DFT results

Compound; Space group; System; Functional; Remark; Result; measured
ZrTe2; C2/m; -; r²SCAN; -; "frequency of the lowest Γ-point optical mode (negative values denote imaginary frequencies) 41.95 cm⁻¹; isotropically averaged linear thermal expansion coefficient (TEC) at 300 K 13.49 ppm/°C; mode-averaged Grüneisen parameter at T = 300 K 1.030; constant-pressure heat capacity at 300 K 73.92 J/(mol K); S at 298.15 K 130.98 J/(mol K)"; ZrTe2 (P-3m1): heat capacity = 74.1 J/(mol K) (298.15 K, low-temperature calorimetry), standard entropy = 124.2 J/(mol K) (298.15 K, low-temperature calorimetry)
LaRh2IrGa4; R-3m; -; r²SCAN; -; "energy above the convex hull 96 meV/atom; cohesive energy Ec 4.86 eV atom⁻¹; electronic DOS g(EF) 0.30 per eV per atom; γ_bare 5.68 mJ/(mol K²); mass density 9.73 g/cc; formation energy per atom including spin-orbit coupling -0.696 eV atom⁻¹"; -
YMgNi2; Amm2; -; r²SCAN; -; "energy above the convex hull 76 meV/atom; cohesive energy Ec 4.02 eV atom⁻¹; electronic DOS g(EF) 0.57 per eV per atom; γ_bare 5.40 mJ/(mol K²); mass density 5.38 g/cc"; -
PtTe2Se2; C2/m; -; r2SCAN+rVV10; -; "energy above the convex hull 105 meV/atom; cohesive energy Ec 3.47 eV atom⁻¹; electronic DOS g(EF) 0.22 per eV per atom; γ_bare 2.60 mJ/(mol K²); mass density 7.31 g/cc; formation energy per atom including spin-orbit coupling -0.152 eV atom⁻¹"; -
Si–Te–S glass (29 at.% Si, 39 at.% Te and 32 at.% S); -; -; r2SCAN+rVV10; a learned potential made the glass; "phonon entropy at 300 K 4.22 k_B per atom; phonon zero-point energy 40.9 meV/atom"; -
(001) NiBi2O6 surface; P42/mnm; 14.7-Å-thick slab; PBEsol+DMFT; -; γ 20.988 mJ/(mol K²); -
Fe2Pd8Te; C2/m; -; r²SCAN; -; "energy above the convex hull 39 meV/atom; cohesive energy Ec 4.21 eV atom⁻¹; electronic DOS g(EF) 0.60 per eV per atom; γ_bare 15.6 mJ/(mol K²); mass density 10.78 g/cc; formation energy per atom including spin-orbit coupling -0.167 eV atom⁻¹"; -
CoP2; Pnnm; -; r²SCAN; -; "energy above the convex hull 36 meV/atom; cohesive energy Ec 4.32 eV atom⁻¹; electronic DOS g(EF) 0.28 per eV per atom; γ_bare 2.01 mJ/(mol K²); mass density 5.16 g/cc"; CoP2 (monoclinic, P21/c): density = 5.08 g/cm³ (300 K)
Ta2Ru3; I4/mmm; -; r²SCAN; -; "energy above the convex hull 103 meV/atom; cohesive energy Ec 7.26 eV atom⁻¹; electronic DOS g(EF) 0.51 per eV per atom; γ_bare 6.05 mJ/(mol K²); mass density 14.15 g/cc; formation energy per atom including spin-orbit coupling -0.312 eV atom⁻¹"; -
CaBiIn2Te4; P2/m; -; r2SCAN+rVV10; -; "energy above the convex hull 90 meV/atom; cohesive energy Ec 3.18 eV atom⁻¹; electronic DOS g(EF) 0.33 per eV per atom; γ_bare 6.16 mJ/(mol K²); mass density 6.43 g/cc; formation energy per atom including spin-orbit coupling -0.652 eV atom⁻¹"; -
AgMnBr4; C2/m; -; r2SCAN+U+rVV10; -; "energy above the convex hull 25 meV/atom; electronic DOS g(EF) 0.51 per eV per atom; γ_bare 7.26 mJ/(mol K²); mass density 4.97 g/cc"; -
LiCr4GaC2; Pmma; double counting: fixed, bands: pbesol, kelvin: 600; PBEsol+DMFT at 600 K with a fixed double counting; -; "relative DMFT spectral weight of the magnetic ions at the poorer gap edge (taken as 0 for no gap or a gap set by a wide band) 0.00 %; electronic heat capacity coefficient by DMFT 32.8 mJ/(mol K²)"; -
Ca5Zn2Sb; I4/mcm; -; r²SCAN; -; "energy above the convex hull 24 meV/atom; cohesive energy Ec 2.49 eV atom⁻¹; electronic DOS g(EF) 0.66 per eV per atom; γ_bare 12.48 mJ/(mol K²); mass density 3.20 g/cc; formation energy per atom including spin-orbit coupling -0.502 eV atom⁻¹"; -
IrPd2AgO6; R3; -; PBEsol+DMFT; -; γ 16.85 mJ/(mol K²); -
Zr6VAs2; P-62m; -; r²SCAN; -; "energy above the convex hull 84 meV/atom; cohesive energy Ec 5.61 eV atom⁻¹; electronic DOS g(EF) 0.77 per eV per atom; γ_bare 16.38 mJ/(mol K²); mass density 6.90 g/cc"; -
Zn2Ga5Al4; P-1; -; r²SCAN; -; "energy above the convex hull 95 meV/atom; cohesive energy Ec 2.77 eV atom⁻¹; electronic DOS g(EF) 0.35 per eV per atom; γ_bare 9.1 mJ/(mol K²); mass density 5.43 g/cc"; -